Calculated properties

Mg₃ZnO₄ (001) in No. 123, outermost layer MgO, subsurface MgO and MgO and, on the other side, outermost layer ZnO, subsurface MgO by r2SCAN → mean surface energy 0.98 J/m², filled surface states above valence top 0.17 eV, empty surface states below conduction bottom 1.04 eV, mean tensile surface stress averaged over directions 4.1 N/m
Sc₄Co₂Cu (0001) in No. 166, 14.1-Å-thick slab by HSE06 (remark: doubtful: it includes the strain energy of another functional's geometry) → surface energy 1.16 J/m²
ScMgInSn in No. 47 by r2SCAN → states at the Fermi level 0.45 per eV per atom
Cd2SnPbPSb3 in P1 by r2SCAN → density of states within about 0.2 eV of the Fermi level 0.042 states/eV per atom
CaIn₄Ga₂ in No. 65 by r2SCAN → permittivity at 633 nm (ε1) -23, permittivity at 633 nm (ε2) 29
Zr₂Ti₂Mn₃Rh in No. 99, (2+2) SL by r2SCAN (remark: doubtful) → net moment 0.64 μB per atom
CaNi₆Ga₄ in No. 187 by r2SCAN → unscreened plasma energy of free electrons 3.46 eV, least unscreened plasma energy over polarisations 3.13 eV, lowest plasmon 14.48 eV, plasmonic quality −ε1/ε2 at 633 nm 0.32, sunlight absorbed by an opaque piece 39 %, daylight through a 10 nm film 27 %
Ag₂HgPbTe₄ in No. 121 by PBEsol → bulk modulus 43 GPa
Mg₅ZnIn₄ in No. 123 by r2SCAN → permittivity at 633 nm (ε1) -32, permittivity at 633 nm (ε2) 29
Mn₁₃Fe₃ in No. 38 by r²SCAN+DMFT at 600 K with a fixed double counting, paramagnetic → paramagnet's gap by DMFT 0.0 eV, largest instantaneous local moment along one axis by DMFT 3.31 μB, paramagnet's largest lasting local moment along one axis by DMFT 2.95 μB
LaOI in No. 129 by r²SCAN+rVV10 → mean on site force constant (La) 182 N/m, mean on site force constant (O) 134 N/m, mean on site force constant (I) 48 N/m
Y2GeWO8 in I-4 by r2SCAN → electronic permittivity 4.19, ionic permittivity 12.2, refractive index 2.05, birefringence 0.065, reflectance below the gap 0.118, electronic polarisability 17.6 Å³ per formula unit
Sr2TiO4 in Pbam by PET-MAD-S 1.6+D3(BJ) (machine-learned potential) → volume 13.6 Å³ per atom [expt.: Sr2TiO4 (I4/mmm): volume 13.58 Å³/atom (diffraction)]
Cs₂Rb₃IrO₆ in No. 12 by r2SCAN → volume 20.5 Å³ per atom
Mg₉Si₅ (10-12) in No. 176 by r2SCAN → surface energy 0.97 J/m²
CuGaCOCl₄ in No. 2 by r²SCAN+rVV10 → bulk over shear modulus 2.70, longitudinal sound speed 2.59 km/s, transverse sound speed 1.29 km/s, mean sound speed 1.45 km/s, Debye temperature 152 K, minimum lattice thermal conductivity 0.36 W/(m K)
Ti₆IrP₂ in No. 189 by r2SCAN → mean Bader basin volume (Ti) 11.3 Å³, mean Bader basin volume (Ir) 26.4 Å³, mean Bader basin volume (P) 22.3 Å³
HfFeC in No. 189 by r2SCAN → computed band gap with spin-orbit coupling 0.00 eV
Al₃B₂As₅ in No. 160 by HSE06 → lattice constant a 3.755 Å, lattice constant c 46.92 Å, density 4.149 g/cm³, mean distance to the nearest neighbour 2.240 Å, shortest distance from B to its first shell of neighbours 2.063 Å, longest distance from B to its first shell of neighbours 2.260 Å
Cs3TlF4 in R3m, +2% biaxial strain in the (0001) plane by PBEsol → lowest optical phonon at the zone centre (negative if imaginary) 35.28 cm⁻¹
Rb3Ti3P7S25 in P63 by r²SCAN+rVV10 → mean Bader basin volume (Rb) 29.9 Å³, mean Bader basin volume (Ti) 8.9 Å³, mean Bader basin volume (P) 10.1 Å³, mean Bader basin volume (S) 30.9 Å³
AgAl₅S₈ in No. 216 by r2SCAN → elastic constant (C11) 117 GPa, elastic constant (C12) 78.6 GPa, elastic constant (C44) 55.5 GPa
NbRu₄Al₃ in No. 65 by SG4 (remark: doubtful: it includes the strain energy of another functional's geometry) → energy of formation -0.64 eV per atom
Ti₂WPd in No. 123 by r2SCAN → interband ε2 (3 eV) 14, interband ε2 (5 eV) 12
cubic BaFeO3 in Pm-3m by r2SCAN → net moment 0.80 μB per atom [expt.: saturation moment per atom 0.7 μB (cubic perovskite, powder, in a saturating field, magnetisation)]
Li₈AgBi₃ in No. 193 by HSE06 (remark: without spin-orbit coupling) → computed band gap 0.39 eV
YbPd₂Ge₂ in No. 139 by r2SCAN → computed band gap with spin-orbit coupling 0.00 eV [expt.: band gap 0 eV (a metal, no gap)]
tetragonal ZnGeP₂(110) on tetragonal AgAlS₂(110) by r²SCAN+rVV10 (remark: this method missed its lab check) → valence offset (film less substrate) 0.78 eV, conduction offset (film less substrate) -0.34 eV
Ac₂H₄Te in No. 166 by r2SCAN → distance to the next valence band 0.00 eV
CeFe(PO4)2 in P-3 by r²SCAN+U → volume 12.2 Å³ per atom
OsSbSe in No. 14, 189Os Mössbauer spectrum by r2SCAN → isomer shift against a source of ¹⁸⁹Ir (Os) 0.89 mm/s
Y₂ZnPtO₆ in No. 12 by r2SCAN → hole mass (harmonic mean over directions) 1.597 m_e